Calculated properties

Task: estimate the r²SCAN result for Ca2Zn3Sn (space group Fmmm).
Answer: interband part of Im ε(ω) at a photon energy of 0.5 eV 32, interband part of Im ε(ω) at a photon energy of 0.75 eV 55, interband part of Im ε(ω) at a photon energy of 1 eV 34, interband part of Im ε(ω) at a photon energy of 1.25 eV 32, interband part of Im ε(ω) at a photon energy of 1.5 eV 23 and interband part of Im ε(ω) at a photon energy of 2 eV 20

Task: estimate the r²SCAN result for Pd2La2O5 (space group P4_2/m).
Answer: mean coefficient of linear thermal expansion at 1000 K 10.2 ppm/K and mean coefficient of linear thermal expansion at 1300 K 10.3 ppm/K

Task: estimate the r2SCAN shifted to the HSE06 gap result for Cs2GeF4 (space group P2_1/m).
Answer: refractive index in the long-wavelength limit 1.45, high-frequency dielectric constant ε∞ 2.10, n at 589 nm 1.46, Δn (long-wavelength limit) 0.017, birefringence at 589 nm 0.020 and Abbe's number 42

Q: What does PET-MAD-S 1.6 (machine-learned potential) give for ScNaFr2Br2Cl4 (space group I4/mmm)?
A: The lowest zone-center optical phonon frequency (negative if imaginary) is 34.33 1/cm.

Q: What does r²SCAN give for Cu3Sr2O4Cl2(103) (space group I4/mmm) (outermost layer a half-occupied layer of Cu, subsurface O2Cl)?
A: The directionally averaged tensile surface stress is 0.3 N/m.

Task: estimate the r2SCAN+rVV10 with HSE06 band edges result for C on Sb's site in Ba4TiSb4 (space group P42/nmc) (in the growth that favours it most).
Answer: ΔEf(q = +1) with the Fermi energy at the VBM 5.63 eV, ΔEf(q = 0) with the Fermi energy at the VBM 5.83 eV and ΔEf(q = -1) with the Fermi energy at the VBM 6.08 eV

Task: estimate the r2SCAN+rVV10 result for a gallium(II) sulfide (0001)/CdZnTe2(112) [zincblende (110)] stack.
Answer: separation work 0.170 J/m2, shortest interatomic distance across the interface 3.64 Å and interface dipole -0.0456 eV

Task: estimate the r2SCAN+rVV10 result for MgPmCsTe3 (space group P2_1/m) (remark: 4f levels left out).
Answer: ΔE_hull 13 meV/atom, ρ 4.75 g/cm^3 and spin-orbit-corrected formation energy per atom -1.444 eV per atom

Task: estimate the r2SCAN+rVV10 result for Pb2AgCl6 (space group P4_2/mnm).
Answer: volume 29.1 Å³/atom

Q: What does r²SCAN give for Pt3MnCa2Ge4(001) (space group P-4m2) (outermost layer Ca, subsurface Ge and, on the other side, outermost layer Pt, subsurface 2 Ge)?
A: The average surface formation energy is 1.30 J/m2 and the mean surface stress (fxx + fyy)/2 (tension positive) is 0.3 N/m.

Task: estimate the HSE06, corrected for spin-orbit coupling result for BaPdI4O12 (space group P1).
Answer: calculated E_gap 3.87 eV
Measurements on it find a band gap of 1.97 eV (UV-vis diffuse reflectance).

Task: estimate the r²SCAN result for MoTa15Ag16O48 (space group P1).
Answer: bulk modulus K 186 GPa

Q: What does revTPSS give for the (11-20) surface of AgF2H (space group R-3m) (7.4 Å film) (remark: doubtful: it includes the strain energy of another functional's geometry)?
A: The E_surf is 0.14 J/m2.

Q: What does EAM (force field) give for NiPdCoFe3 (space group P4mm) (remark: doubtful: it relaxed to a cell whose proportions differ from the given one's by over 8%)?
A: The lowest zone-center optical phonon frequency (negative if imaginary) is 117.9 1/cm.

Q: What does r2SCAN shifted to the HSE06 gap give for Cs2TlBiF6 (space group Fm-3m)?
A: The optical absorption edge at 10 μm⁻¹ (direct transitions only) is 4.67 eV, the absorption coefficient at 589 nm from direct transitions is 0.00 per μm and the ideal solar cell efficiency for a 0.5 μm thick absorber with direct absorption only is 0.1 %.

Task: estimate the r2SCAN+rVV10 result for Hg3AgCl8 (space group P-1).
Answer: 4d-projected electron count per Ag site in the occupied bands 9.5, centre of gravity of the occupied Ag 4d states with respect to the top of the valence band -3.16 eV, 5d-projected electron count per Hg site in the occupied bands 9.9, centre of gravity of the occupied Hg 5d states with respect to the top of the valence band -5.63 eV, 3p-projected electron count per Cl site in the occupied bands 5.5 and centre of gravity of the occupied Cl 3p states with respect to the top of the valence band -2.18 eV